Within PET-OMAD-S (machine-learned potential), orthorhombic NiSiTi is found to have a lowest zone-center optical phonon frequency (negative if imaginary) of 150.1 cm-1, a mean coefficient of linear thermal expansion at room temperature of 8.748 10⁻⁶/K, a Gruneisen gamma at room temperature of 1.621, a Cp (300 K) of 65.34 J/(mol K) and a S(298.15 K) of 66.45 J/(mol K).
copper(I) dicyanamide (CuC2N3) [Cmcm] was studied in r2SCAN+rVV10, harmonic, where its upper bound over lower bound of the lowest forbidden phonon frequency range (DFT-r2SCAN, 1 if there is none) equals 1.21, its phonon zero-point energy computed with the r2SCAN functional equals 114.0 meV atom⁻¹ and its entropy of lattice vibrations at 298 K at the r2SCAN level equals 129.6 J/(mol K).
cobalt digermanide (CoGe2) [Fm-3m] was studied in PBEsol+DMFT, where its Sommerfeld coefficient γ equals 3.516 mJ/(mol K²).
Within DFT-r2SCAN, Al2AuHf6 [P-62m] is found to have a ΔE_hull of 26 meV atom⁻¹, a cohesive energy of 5.78 eV atom⁻¹, an electronic density of states at the Fermi level N(E_F) of 0.65 per eV per atom, a γ_band of 13.86 mJ/(mol K²), a mass per unit volume of 11.97 g cm⁻³ and a DFT+SOC formation energy of -0.376 eV atom⁻¹.
Within DFT-r2SCAN, CoNiIrGa [F-43m] is found to have a ΔE_hull of 70 meV atom⁻¹, a cohesive energy of 5.01 eV atom⁻¹, an electronic density of states at the Fermi level N(E_F) of 0.49 per eV per atom, a γ_band of 4.60 mJ/(mol K²), a mass per unit volume of 12.62 g cm⁻³ and a DFT+SOC formation energy of -0.167 eV atom⁻¹.
Within DFT-r2SCAN, BiTiZn [I4/mmm] is found to have a ΔE_hull of 19 meV atom⁻¹, a cohesive energy of 3.02 eV atom⁻¹, an electronic density of states at the Fermi level N(E_F) of 0.54 per eV per atom, a γ_band of 3.84 mJ/(mol K²), a mass per unit volume of 8.73 g cm⁻³ and a DFT+SOC formation energy of -0.171 eV atom⁻¹.
Within DFT-r2SCAN, Hf3Lu4O12 [P-1] is found to have a S_vib at 50 K of 32 J/(mol K), a S_vib at 100 K of 110 J/(mol K), a S_vib at 200 K of 268 J/(mol K), a S_vib at 298 K of 403 J/(mol K), a S_vib at 600 K of 692 J/(mol K) and a S_vib at 1000 K of 923 J/(mol K).
Mg4Au2In5 [P2/m] was studied in DFT-r2SCAN, where its ΔE_hull equals 17 meV atom⁻¹, its cohesive energy equals 2.62 eV atom⁻¹, its electronic density of states at the Fermi level N(E_F) equals 0.31 per eV per atom, its γ_band equals 8.0 mJ/(mol K²), its mass per unit volume equals 7.40 g cm⁻³ and its DFT+SOC formation energy equals -0.297 eV atom⁻¹.
pseudo-hollandite Cr5RbSe8 was studied in DFT-r2SCAN, where its S_vib at 50 K equals 52 J/(mol K), its S_vib at 100 K equals 161 J/(mol K), its S_vib at 200 K equals 346 J/(mol K), its S_vib at 298 K equals 473 J/(mol K), its S_vib at 600 K equals 708 J/(mol K) and its S_vib at 1000 K equals 886 J/(mol K).
Within r2SCAN+rVV10, Al2Bi2Y5 [Cmce] is found to have a ΔE_hull of 0.0 meV atom⁻¹, a cohesive energy of 4.58 eV atom⁻¹, an electronic density of states at the Fermi level N(E_F) of 0.33 per eV per atom, a γ_band of 7.02 mJ/(mol K²), a mass per unit volume of 6.03 g cm⁻³ and a DFT+SOC formation energy of -0.755 eV atom⁻¹.
CMgScSnTi [Pmmm] (+0.75% uniaxial strain parallel to [010]) was studied in PBEsol+DMFT, where its Sommerfeld coefficient γ equals 9.130 mJ/(mol K²).
Within DFT-r2SCAN, Cr2IrRh9 [P4/mmm] is found to have a ΔE_hull of 11 meV atom⁻¹, a cohesive energy of 5.36 eV atom⁻¹, an electronic density of states at the Fermi level N(E_F) of 0.93 per eV per atom, a γ_band of 26.3 mJ/(mol K²), a mass per unit volume of 12.38 g cm⁻³ and a DFT+SOC formation energy of -0.105 eV atom⁻¹.
Within DFT-r2SCAN, Zr3Au2Zn7 [R-3m] is found to have a ΔE_hull of 34 meV atom⁻¹, a cohesive energy of 3.21 eV atom⁻¹, an electronic density of states at the Fermi level N(E_F) of 0.52 per eV per atom, a γ_band of 14.6 mJ/(mol K²), a mass per unit volume of 9.36 g cm⁻³ and a DFT+SOC formation energy of -0.370 eV atom⁻¹.
Within DFT-r2SCAN, MgRhRuSi [F-43m] is found to have a ΔE_hull of 16 meV atom⁻¹, a cohesive energy of 5.16 eV atom⁻¹, an electronic density of states at the Fermi level N(E_F) of 0.26 per eV per atom, a γ_band of 2.44 mJ/(mol K²) and a mass per unit volume of 8.12 g cm⁻³.
Ba4Mn3NdO12 [R-3m] was studied in r2SCAN+U, where its S_vib at 50 K equals 58 J/(mol K), its S_vib at 100 K equals 166 J/(mol K), its S_vib at 200 K equals 358 J/(mol K), its S_vib at 298 K equals 508 J/(mol K), its S_vib at 600 K equals 820 J/(mol K) and its S_vib at 1000 K equals 1066 J/(mol K).
melt-quenched amorphous Sb28Se62Te10 was studied in r2SCAN+rVV10 (remark: a learned potential made the glass), where its vibrational entropy S_vib at room temperature equals 5.50 k_B per atom and its zero-point energy (ZPE) equals 21.4 meV atom⁻¹.
Ca4CuNi [C2/c] was studied in DFT-r2SCAN, where its ΔE_hull equals 83 meV atom⁻¹, its cohesive energy equals 2.81 eV atom⁻¹, its electronic density of states at the Fermi level N(E_F) equals 0.57 per eV per atom, its γ_band equals 8.04 mJ/(mol K²) and its mass per unit volume equals 2.77 g cm⁻³.
Within DFT-r2SCAN, Mg3Sc [Pm-3m] is found to have a ΔE_hull of 0.0 meV atom⁻¹, a cohesive energy of 2.32 eV atom⁻¹, an electronic density of states at the Fermi level N(E_F) of 0.97 per eV per atom, a γ_band of 9.16 mJ/(mol K²) and a mass per unit volume of 2.14 g cm⁻³.
RhSi [Pnma] was studied in r2SCAN, quasi-harmonic to first order, at constant pressure, with the electrons' part, if any, where its r2SCAN-calculated heat capacity Cp at room temperature equals 44.8 J/(mol K).
Within PBEsol+DMFT, Pt2RhYZr2 [I4mm] is found to have a Sommerfeld coefficient γ of 11.514 mJ/(mol K²).
Fe6Ni5Zn [Cmmm] was studied in DFT-r2SCAN, where its ΔE_hull equals 35 meV atom⁻¹, its cohesive energy equals 4.48 eV atom⁻¹, its electronic density of states at the Fermi level N(E_F) equals 0.60 per eV per atom, its γ_band equals 17.0 mJ/(mol K²) and its mass per unit volume equals 8.43 g cm⁻³.
When La5Pb3 (P63/mcm) is measured, the formation enthalpy is -577 kJ/mol (300 K, direct isoperibol calorimetry). La5Pb3 [P6_3/mcm] was studied in DFT-r2SCAN, where its ΔE_hull equals 0.0 meV atom⁻¹, its cohesive energy equals 4.26 eV atom⁻¹, its electronic density of states at the Fermi level N(E_F) equals 0.51 per eV per atom, its γ_band equals 9.68 mJ/(mol K²), its mass per unit volume equals 7.68 g cm⁻³ and its DFT+SOC formation energy equals -0.770 eV atom⁻¹.
Within DFT-PBEsol, CHfTi2 [Cmmm] is found to have a lowest zone-center optical phonon frequency (negative if imaginary) of 145.8 cm-1, a mean coefficient of linear thermal expansion at room temperature of 5.773 10⁻⁶/K, a Gruneisen gamma at room temperature of 1.007, a Cp (300 K) of 85.00 J/(mol K) and a S(298.15 K) of 99.88 J/(mol K).
Within r2SCAN+rVV10, amorphous In14Sb10Te76 (remark: a learned potential made the glass) is found to have a vibrational entropy S_vib at room temperature of 6.09 k_B per atom and a zero-point energy (ZPE) of 16.9 meV atom⁻¹.
Within PET-OMat, harmonic, on a structure that the potential relaxed and DFT didn't, InMnO5Y [Pbam] is found to have a first phononic band gap edge ratio from a machine-learned interatomic potential (upper/lower, 1 when there is no gap) of 1, a vibrational zero-point energy calculated with a machine learning force field of 64.1 meV atom⁻¹ and a S_vib (298 K, MLIP) of 156.8 J/(mol K).
Within DFT-r2SCAN, CdO2Zn [P-4m2] is found to have a S_vib at 50 K of 12.8 J/(mol K), a S_vib at 100 K of 34.8 J/(mol K), a S_vib at 200 K of 72.8 J/(mol K), a S_vib at 298 K of 103.2 J/(mol K), a S_vib at 600 K of 166.0 J/(mol K) and a S_vib at 1000 K of 215.2 J/(mol K).
AsY2Zn [Amm2] was studied in DFT-r2SCAN, where its ΔE_hull equals 117 meV atom⁻¹, its cohesive energy equals 4.13 eV atom⁻¹, its electronic density of states at the Fermi level N(E_F) equals 0.46 per eV per atom, its γ_band equals 4.32 mJ/(mol K²) and its mass per unit volume equals 5.80 g cm⁻³.
As4V [C2/c] was studied in PBEsol+DMFT, where its Sommerfeld coefficient γ equals 9.520 mJ/(mol K²).
In experiments on TiH2 (phase not stated), the Sommerfeld coefficient is 4.5 mJ/(mol K²). Within r2SCAN with the coupling to phonons, TiH2 [R-3m] (spin-orbit: if heavy) is found to have a Sommerfeld coefficient γ (r2SCAN, SOC-corrected where applicable) of 3.97 mJ/(mol K²).
Within PBEsol+DMFT, BiMnSbSc3Zr3 [P-6] is found to have a Sommerfeld coefficient γ of 45.405 mJ/(mol K²).
Ca3Pt5Al6 [Pmmn] was studied in DFT-r2SCAN, where its ΔE_hull equals 18 meV atom⁻¹, its cohesive energy equals 5.06 eV atom⁻¹, its electronic density of states at the Fermi level N(E_F) equals 0.43 per eV per atom, its γ_band equals 14.1 mJ/(mol K²), its mass per unit volume equals 8.22 g cm⁻³ and its DFT+SOC formation energy equals -1.028 eV atom⁻¹.
Cl8EuTl2 [P2/c] was studied in r2SCAN+rVV10, where its ΔE_hull equals 68 meV atom⁻¹, its cohesive energy equals 3.05 eV atom⁻¹, its electronic density of states at the Fermi level N(E_F) equals 0.40 per eV per atom, its γ_band equals 10.4 mJ/(mol K²), its mass per unit volume equals 4.72 g cm⁻³ and its DFT+SOC formation energy equals -1.435 eV atom⁻¹.